First-principles data

Measurements on LuTe (Fm-3m) find a volume of 26.48 Å³/atom (diffraction). rock-salt LuTe in Fm-3m, #225 was studied in PBE, where its mean atomic volume equals 27.6 Å^3/atom.
Li15Cu8Al6 in R-3m, #166 was studied in r²SCAN, where its middle principal plasma frequency normalised by the highest equals 1 and its CIELAB a* − b* equals -21.
Within r²SCAN, kieserite-type MgSeO4·H2O is found to have a mean atomic volume of 10.7 Å^3/atom.
Within revPBE, NiB in Cmcm (at 12 GPa) is found to have a DOS within ~0.2 eV of EF of 0.271 states/eV per atom and a mean Fermi speed of 4.917 10⁵ m/s.
ZrC6 in Im-3m, #229 was studied in PBE, where its total magnetic moment per atom equals 0.00 μ_B/atom.
In experiments on Au (fcc, Fm-3m), the mean surface energy is 1.4 J/m² (solid surface tension). the (331) Au surface in Fm-3m, #225 was studied in PBE, where its E_surf equals 0.82 J/m^2.
Measurements on AlTi (γ, P4/mmm) find a bulk modulus of 111 GPa. AlTi in P63/mmc, #194 was studied in MACE-MPA-0 (machine-learned potential), where its bulk modulus K equals 117 GPa.
L21 Pd2MnSb was studied in r²SCAN, where its crystal density equals 9.69 g/cm³, its decomposition energy ΔEd (compound minus competing phases) equals 40 meV/atom, its cohesive energy per atom equals 3.94 eV per atom and its DOS at the Fermi level equals 0.32 per eV per atom.
Within r2SCAN+U, Li4Ni3F12 in P-1, #2 is found to have a maximum local magnetic moment of 1.69 Bohr magnetons, a μ_0M_s of 0.00 T and a min(E_non-FM) − EFM of -8 meV per magnetic atom.
Within r²SCAN, Sc3Ni3GaSi2 in P-62m, #189 is found to have a crystal density of 5.40 g/cm³, a decomposition energy ΔEd (compound minus competing phases) of 60 meV/atom, a cohesive energy per atom of 5.02 eV per atom and a DOS at the Fermi level of 0.55 per eV per atom.
ordered Sc0.25Ga0.25Al0.5N in P-42m, #111 was studied in PBEsol, where its bulk modulus K equals 180 GPa.
Experiment gives TaB (Cmcm) a volume of 11.21 Å³/atom (diffraction). TaB in Cmcm was studied in BLYP, where its mean atomic volume equals 11.7 Å^3/atom.